Values from experiment

Task: give the experimental result for RbTe (Pbam, 8 atoms per cell, Rietveld refinement of powder diffraction data).
Answer: cell volume V 314.7 Å³, or 39.34 Å³ per atom

Q: What cell volume V has been measured for C4H9O5N (P212121, Z = 4, 293 K, diffraction)?
A: 648.2 Å³, or 8.53 Å³ per atom.

Q: What cell volume V has been measured for SiO2 (α-cristobalite (cubic), Fd-3m, Z = 8, high-temperature cubic form)?
A: 367.1 Å³, or 15.29 Å³ per atom.

Task: give the experimental result for C12H14Ru (P212121, Z = 4, 100 K, diffraction).
Answer: cell volume V 937.5 Å³, or 8.68 Å³ per atom

Task: give the experimental result for KMnF3 (Pm-3m, Z = 1, 293 K, diffraction).
Answer: cell volume V 73.24 Å³, or 14.65 Å³ per atom

Q: What cell volume V has been measured for ErInCu2 (Fm-3m, 16 atoms per cell, diffraction)?
A: 281.3 Å³, or 17.58 Å³ per atom.

Q: What cell volume V has been measured for FeAl (cubic, cP2, Pm-3m, Z = 1)?
A: 24.26 Å³, or 12.13 Å³ per atom.

Task: give the experimental result for Cs2CrF6 (cubic, Fm-3m, Z = 4).
Answer: cell volume V 729 Å³, or 20.25 Å³ per atom

Task: give the experimental result for InAs (cubic, F-43m, Z = 4).
Answer: cell volume V 220.3 Å³, or 27.54 Å³ per atom

Task: give the experimental result for NiCo2S4 (spinel, Fd-3m, Z = 8).
Answer: cell volume V 828.5 Å³, or 14.79 Å³ per atom

Task: give the experimental result for MoH12PdN4O4 (I41/amd, Z = 4, diffraction).
Answer: cell volume V 866.2 Å³, or 9.84 Å³ per atom

Q: What cell volume V has been measured for RbNdP4O12 (C2/c, 72 atoms per cell, diffraction)?
A: 984.2 Å³, or 13.67 Å³ per atom.

Task: give the experimental result for FeH12C2N2Cl4 (Pccn, 84 atoms per cell, 140 K, diffraction).
Answer: cell volume V 975.8 Å³, or 11.62 Å³ per atom

Task: give the experimental result for NaF (Fm-3m, Z = 4, 303 K, diffraction).
Answer: cell volume V 99.51 Å³, or 12.44 Å³ per atom

Q: What cell volume V has been measured for Mg3Si2H4O9 (P63cm, Z = 2, 293 K, diffraction)?
A: 356.3 Å³, or 9.90 Å³ per atom.

Task: give the experimental result for C20H12S (P-1, Z = 2, 200 K, diffraction).
Answer: cell volume V 697.8 Å³, or 10.57 Å³ per atom

Q: What cell volume V has been measured for NdSi2Rh2 (I4/mmm, Z = 2, diffraction)?
A: 164.8 Å³, or 16.48 Å³ per atom.

Task: give the experimental result for CsGeB3O7 (Pna21, Z = 4, 293 K, diffraction).
Answer: cell volume V 657 Å³, or 13.69 Å³ per atom

Task: give the experimental result for GaAs (zincblende, F-43m, 8 atoms per cell, 298 K).
Answer: cell volume V 181.3 Å³, or 22.67 Å³ per atom

Task: give the experimental result for LaInO3 (Pnma, 20 atoms per cell, powder XRD).
Answer: cell volume V 278.6 Å³, or 13.93 Å³ per atom

Q: What cell volume V has been measured for Nd2Sn2O7 (Fd-3m, Z = 8, powder)?
A: 1180 Å³, or 13.41 Å³ per atom.

Task: give the experimental result for Fe7W6 (mu, R-3m, hexagonal axes, Z = 3).
Answer: cell volume V 502.4 Å³, or 12.88 Å³ per atom

Task: give the experimental result for CoFeMnGa (F-43m, Z = 4, powder XRD).
Answer: cell volume V 196.1 Å³, or 12.26 Å³ per atom

Q: What cell volume V has been measured for NiAs (NiAs type, P63/mmc, Z = 2)?
A: 56.12 Å³, or 14.03 Å³ per atom.

Q: What cell volume V has been measured for Sn (diamond cubic, Fd-3m, 8 atoms per cell)?
A: 273.7 Å³, or 34.22 Å³ per atom.

Task: give the experimental result for Li2O (Fm-3m, 12 atoms per cell, neutron scattering).
Answer: cell volume V 97.72 Å³, or 8.14 Å³ per atom

Q: What cell volume V has been measured for Ba3ZnSb2O9 (P63/mmc, Z = 2, diffraction)?
A: 428.8 Å³, or 14.29 Å³ per atom.

Q: What cell volume V has been measured for DyBPd3 (Pm-3m, 5 atoms per cell, diffraction)?
A: 70.55 Å³, or 14.11 Å³ per atom.

Task: give the experimental result for BaAgBi (P63/mmc, Z = 2, powder XRD).
Answer: cell volume V 193.7 Å³, or 32.28 Å³ per atom

Task: give the experimental result for Sc2BC2 (I4/mmm, 10 atoms per cell, diffraction).
Answer: cell volume V 118.1 Å³, or 11.81 Å³ per atom

Task: give the experimental result for Ca (α (fcc), Fm-3m, 4 atoms per cell, 298 K).
Answer: cell volume V 173.4 Å³, or 43.34 Å³ per atom

Task: give the experimental result for EuRu2P2 (I4/mmm, 10 atoms per cell, X-ray diffraction).
Answer: cell volume V 174.9 Å³, or 17.49 Å³ per atom